First-principles data

With DFT-r2SCAN, we obtain for palmierite-type barium orthovanadate an average linear thermal expansion coefficient at 300 K of 15.4 ppm/K, a direction-averaged linear thermal expansivity at 300 K from a full quasi-harmonic calculation of 17.5 ppm/K, an average Gruneisen parameter at 300 K of 1.72, a (∂P/∂T)_V at 300 K of 3.5 MPa/K, a volumetric expansion from zero-point vibrations relative to the static lattice of 0.64 % of volume and a volume V at T = 300 K of 16.16 Å3/atom. In experiments on it, the volume is 15.70 Å³/atom (diffraction).